{"formula": "amorphous Al54Hf37Y9 oxide", "xc": "r2SCAN+rVV10", "remark": "a learned potential made the glass", "density [g/cm³]": 6.035, "Young's modulus [GPa]": 146.609, "mean coordination of the cations": 5.395, "mean bond length [Å]": 1.991, "formation energy [eV/atom]": -3.474}
{"formula": "NiIrSi2", "sg": "Pmc21", "xc": "r2SCAN meta-GGA", "shear modulus [GPa]": 91.9, "Young's modulus [GPa]": 239, "Poisson ratio": 0.30, "density [g/cm³]": 9.71, "hydrostatic bulk modulus [GPa]": 198, "universal anisotropy index": 2.1}
{"formula": "ScHfN", "sg": "P3m1", "case": "(11-20) surface, 8.0 Å film", "xc": "vdW-DF-cx", "density of states within about 0.2 eV of the Fermi level [states/eV per atom]": 0.847}
{"formula": "AlB2-type ZrB₂", "sg": "P6/mmm, No. 191", "measured": "volume = 10.18 Å³/atom (diffraction)", "xc": "DFT-LDA", "volume [Å³ per atom]": 10}
{"formula": "PdTiGe", "sg": "P6̄2m, No. 189", "xc": "r2SCAN+rVV10", "computed band gap [eV]": 0.0}
{"formula": "Al₅CuSe₈", "sg": "C2, No. 5", "xc": "r2SCAN meta-GGA", "hydrostatic bulk modulus [GPa]": 45.3}
{"formula": "NiTe", "sg": "R3m, No. 160", "measured": "NiTe (P63/mmc): cohesive energy = 660 kJ/mol, or 3.42 eV per atom (heats of formation); NiTe (imgreite, P63/mmc): density = 8.47 g/cm³ (calculated from X-ray cell)", "xc": "r2SCAN+rVV10", "density [g/cm³]": 8.21, "cohesive energy [eV/atom]": 3.92, "states at Fermi level [per eV per atom]": 0.519}
{"formula": "K2Fe(HPO4)(H2PO4)F2", "sg": "P21", "xc": "r2SCAN+U shifted to the HSE06 gap", "onset of direct absorption at 1 per μm [eV]": 4.36, "computed onset above band gap [eV]": 0.14, "onset of direct absorption at 10 per μm [eV]": 4.97, "direct absorption at 589 nm [per μm]": 0.00, "efficiency of an ideal solar cell 0.5 μm thick by direct absorption [%]": 0.0}